{"compound": "monoclinic YInN₂", "space_group": "No. 12", "method": "SevenNet-l3i5+D3(BJ) (machine-learned potential)", "volume [Å³ per atom]": 13.6}
{"compound": "trigonal TaTi", "space_group": "No. 164", "system": "superlattice, 4/4 stacking", "method": "EAM (force field)", "volume [Å³ per atom]": 17.8}
{"compound": "monoclinic LiSmEuS₃", "space_group": "No. 12", "method": "r2SCAN", "volume [Å³ per atom]": 22.6}
{"compound": "zinc-blende MgTe", "measured": "MgTe (P63mc): volume 33.00 Å³/atom (diffraction)", "method": "r2SCAN", "volume [Å³ per atom]": 33.7}